DFT results

PET-OMAD-S (machine-learned potential) predicts that the scandium indium nitride Sc2InN3 in P-3m1 has a cell volume per atom of 11.6 A^3/atom.
r²SCAN gives the molybdenum technetium gallium germanide Mo2Tc3Ga3Ge7 in I4mm a crystallographic density Dx of 9.10 g/cm^3, a decomposition energy ΔEd (compound minus competing phases) of 27 meV atom⁻¹, an E_coh of 4.57 eV atom⁻¹ and a DOS at the Fermi level of 0.13 per eV per atom.
HSE06 defect energies in mass action gives 4H-SiC, doped with 10^19.2 cm⁻³ Al, grown at 1600 °C with anion share 1 and 10^−1 bar of hydrogen, annealed at 1200 °C (remark: hydrogen from H2 or its compound with the anion, whichever gives it the lower chemical potential; in holes, at the solubility limit) a common logarithm of the doping limit per cubic centimetre of 18.28.
HSE06 gives CaPbSb2Br4 in P21/m a computed minimum direct band gap of 1.63 eV.
a calculation of effective masses (r2SCAN on HSE06's structure, without spin-orbit coupling) gives Ca3PbS4 in R-3m an average effective mass of holes of 0.67 m_0, an electron DOS mass of 1.595 m_0, a m*e along the lightest axis of 0.514 m_0, an effective electron mass mn* in the direction of largest mass of 1.353 m_0, an energy of the next band above the CBM at the same k-point, relative to the CBM of 0.33 eV and a hole density-of-states effective mass of 0.643 m_0.
r2SCAN+rVV10 predicts that BaSrAuBi in F-43m has a total magnetic moment per atom of 0.00 μB/atom.
r²SCAN predicts that LaOsPH in P4/nmm has a shear modulus μ of 73 GPa and a Young's modulus E of 178 GPa.
PET-OMAD-S (machine-learned potential) gives α-CsCl a Hill shear modulus of 10.53 GPa, an isotropic Young's modulus in the Voigt–Reuss–Hill (VRH) scheme of 26.43 GPa, an elastic stiffness coefficient c11 of 36.80 GPa, an elastic stiffness coefficient c12 of 8.64 GPa, an elastic stiffness coefficient c44 of 8.65 GPa and a Hill-averaged Poisson ratio of 0.256. In experiments on it, the shear modulus is 10 GPa (cubic, polycrystal, 293 K), the Young's modulus is 25 GPa (cubic, polycrystal, 293 K), the C11 is 36.4 GPa (cubic, 298 K), the C12 is 8.82 GPa (CsCl type, single crystal, 298 K, adiabatic), the C44 is 8.2 GPa (CsCl structure, 298 K, adiabatic) and the Poisson's ratio is 0.264 (isotropic value compiled from measured elastic data).
r²SCAN gives the V-Ga-Al compound V2Ga5Al in P4/mmm a shear modulus μ of 95.5 GPa and a Young's modulus E of 231 GPa.
r²SCAN gives NiRhO3 in R3c a total magnetic moment per atom of 0.20 μB/atom.
PBE gives the Cs-Ga-Sn compound CsGaSn5 in I-4m2 a total magnetic moment per atom of 0.00 μB/atom.
r2SCAN+rVV10 gives the Rh-Ir-Pt-Cu compound Rh2IrPt4Cu2 in C2/m an enthalpy of formation of -0.04 eV atom⁻¹.
r2SCAN+U+rVV10 gives CsMnF4 in P4/mbm a computed minimum direct band gap of 1.98 eV.
the Wannier-Mott model (on r2SCAN's masses and permittivity) predicts that stannite Cu2ZnSiTe4 has an exciton radius in the hydrogenic Wannier-Mott model of 92.9 Å and a Wannier-Mott exciton binding energy of 0.007 eV.
r2SCAN+rVV10 predicts that K2Tl8Se5 in C2 has a shear modulus μ of 10.9 GPa and a Young's modulus E of 27.2 GPa.
PBE predicts that the strontium calcium copper oxide SrCaCu2O4 in I-42m has a crystallographic density Dx of 5.11 g/cm^3, a decomposition energy ΔEd (compound minus competing phases) of 24 meV atom⁻¹, an E_coh of 4.60 eV atom⁻¹ and a DOS at the Fermi level of 0.20 per eV per atom.